{"compound": "rock-salt KF(100)/CsCl-type TlCl(100) junction", "method": "r2SCAN+rVV10", "work of separation [J/m²]": 0.20, "shortest distance across [Å]": 2.78, "interface dipole [eV]": -0.29}
{"compound": "NaBaSbSe3", "space_group": "#14", "method": "r2SCAN+rVV10 shifted to the HSE06 gap", "calculated onset above band gap [eV]": 0.07, "onset of direct absorption at 10 per μm [eV]": 2.81, "direct absorption at 589 nm [per μm]": 0.00, "efficiency of an ideal solar cell 0.5 μm thick by direct absorption [%]": 16.6}
{"compound": "hexagonal La(0001)/trigonal Ta2C(01-11) junction", "method": "r2SCAN+rVV10", "work of separation [J/m²]": 2.54, "shortest distance across [Å]": 2.71, "contact potential [eV]": -1.17}
{"compound": "RbHPo", "space_group": "#38", "method": "r2SCAN+rVV10", "sunlight absorbed by an opaque piece [%]": 61, "width of hyperbolic range [eV]": 3.35, "mean interband ε2 from 800 to 2500 nm": 0.06}
{"compound": "Cu5AuIn2", "space_group": "#139", "method": "r2SCAN+SOC", "volume [Å³ per atom]": 14.6}
{"compound": "K4CuTeO6", "space_group": "#2", "method": "r2SCAN+U", "bulk modulus [GPa]": 55}
{"compound": "Ti5TaC3", "space_group": "#12", "method": "r2SCAN", "interband ε2 (3 eV)": 13, "interband ε2 (5 eV)": 8.3}
{"compound": "hexagonal zinc selenide", "system": "+1.5% strain applied along the [11-20] axis", "method": "GLLB-SC", "mean electron mass [electron masses]": 0.12, "lab value": "unstrained ZnSe (F-43m): electron mass = 0.17 m_e"}
{"compound": "NbVB3", "space_group": "#63", "system": "(131) facet", "method": "r2SCAN", "surface energy [J/m²]": 2.56}
{"compound": "LaCoGeN", "space_group": "#129", "method": "PET-OMat-S (machine-learned potential)", "volume [Å³ per atom]": 16.1}
{"compound": "Ti4V3N8", "space_group": "#166", "system": "double counting: following, bands: pbesol, kelvin: 600", "method": "PBEsol+DMFT at 600 K", "magnetic ions' share of the states at the poorer edge of the gap by DMFT, taken as 0 if there is no gap or a wide band sets it [%]": 0.00}
{"compound": "K2EuGeSe5", "space_group": "P21/c", "method": "r2SCAN+rVV10", "shear modulus [GPa]": 14.3, "Young's modulus [GPa]": 36.7, "Poisson ratio": 0.29, "density [g/cm³]": 4.53, "hydrostatic bulk modulus [GPa]": 28.4, "universal anisotropy index": 0.42, "lab value": "density = 4.404 g/cm³ (monoclinic, 167 K, X-ray density)"}
{"compound": "GdCoGe", "space_group": "Pnma", "method": "r2SCAN", "largest spin moment within a sphere [μB]": 7.12, "best other order less best altermagnet [meV per magnetic atom]": -14}
{"compound": "AgHgVO4", "space_group": "#62", "method": "r2SCAN", "density [g/cm³]": 7.05, "energy above competing phases [meV/atom]": 18, "cohesive energy [eV/atom]": 4.20}
{"compound": "PbTc(PO4)2", "space_group": "#12", "method": "r2SCAN shifted to the HSE06 gap", "refractive index at 589 nm (at 31° from a)": 1.94, "refractive index at 589 nm (at 31° from b)": 1.95, "refractive index at 589 nm (along c)": 2.00}
{"compound": "Gd6WO12", "space_group": "R-3", "method": "r2SCAN", "net moment [μB per atom]": 0.00}
{"compound": "CaSn2S3", "space_group": "#139", "method": "HSE06 with spin–orbit coupling", "undoped conductivity over relaxation time (300 K) [×10¹⁸ per Ω m s]": 0.00056, "undoped conductivity over relaxation time (600 K) [×10¹⁸ per Ω m s]": 0.13, "undoped conductivity over relaxation time (900 K) [×10¹⁸ per Ω m s]": 0.93}
{"compound": "Mn7Si3O14", "space_group": "#4", "method": "HSE06", "sizes of the largest moments within atomic spheres (Mn) [μB]": 4.25}
{"compound": "Tb4MgIr", "space_group": "#216", "method": "r2SCAN", "resistivity at 300 K [μΩ cm]": 240.0}
{"compound": "Ba2SrIrO6", "space_group": "#12", "system": "neutral strontium vacancy defect (Vac_Sr), Sr-rich chemical potentials", "method": "r2SCAN", "unrelaxed formation energy [eV]": 8.27}
{"compound": "Sr5Pd2In", "space_group": "I4/mcm", "method": "r2SCAN", "energy of formation [eV per atom]": -0.53}
{"compound": "cubic Ir(111)/SiO2(100) [I-42d] junction", "method": "r2SCAN+rVV10", "shortest distance across [Å]": 2.08}
{"compound": "Ca3Sc2NpN6", "space_group": "#12", "method": "r2SCAN", "energy of formation [eV per atom]": -1.67}
{"compound": "cadmium telluromolybdate", "space_group": "#113", "system": "nitrogen on the oxygen site (N_O), crystallographic site 4e at (0.28, 0.78, 0.79), synthesis conditions most favoring the defect", "method": "r2SCAN+rVV10 with HSE06 band edges", "remark": "further charges may be stable", "formation energy with Fermi level at valence band top (charge +3) [eV]": -0.24, "formation energy with Fermi level at valence band top (charge +2) [eV]": 1.25, "formation energy with Fermi level at valence band top (charge +1) [eV]": 2.93, "formation energy with Fermi level at valence band top (charge 0) [eV]": 3.88, "formation energy with Fermi level at valence band top (charge -1) [eV]": 5.33}
{"compound": "Ia-3 Gd2O3(110) on Fm-3m CaF2(110)", "method": "r2SCAN+rVV10 with HSE06 band edges", "remark": "4f levels left out", "valence offset (film less substrate) [eV]": 3.03, "conduction offset (film less substrate) [eV]": -1.07}
{"compound": "Ag3(AsO4)2", "space_group": "#14", "system": "at 300 kelvin", "method": "r2SCAN", "frequency below which heat is carried in 100 nm grains (50%) [cm-1]": 51, "frequency below which heat is carried in 100 nm grains (90%) [cm-1]": 172}
{"compound": "MgPtSbO6", "space_group": "#163", "system": "121Sb Mössbauer spectrum", "method": "r2SCAN", "isomer shift against InSb (Sb) [mm/s]": 6.87, "quadrupole coupling (Sb) [mm/s]": -3.30, "field gradient Vzz (Sb) [×10²¹ V/m²]": 7.53, "field gradient's asymmetry (Sb)": 0.00}
{"compound": "La4SbNSe2", "space_group": "#63", "method": "r2SCAN+rVV10", "states at Fermi level with spin-orbit coupling [per eV per atom]": 0.56}
{"compound": "Y5Te7", "space_group": "#12", "method": "r2SCAN+rVV10", "nearest neighbours (Y–Te) [Å]": 2.99}
{"compound": "YSc2Au4Zn", "space_group": "#166", "method": "r2SCAN", "elastic constant (C11) [GPa]": 165, "elastic constant (C12) [GPa]": 76.8, "elastic constant (C13) [GPa]": 67.9, "elastic constant (C33) [GPa]": 112}
{"compound": "Cs2NbNiS4", "space_group": "#70", "method": "r2SCAN+rVV10 shifted to the HSE06 gap", "refractive index at 589 nm (along a)": 2.39, "refractive index at 589 nm (along b)": 2.09, "refractive index at 589 nm (along c)": 2.04}
{"compound": "GeSi2As3", "space_group": "#12", "method": "r2SCAN+rVV10", "layer thickness between outermost nuclei [Å]": 4.95, "layer spacing in the crystal [Å]": 7.01, "shortest contact between layers [Å]": 3.63}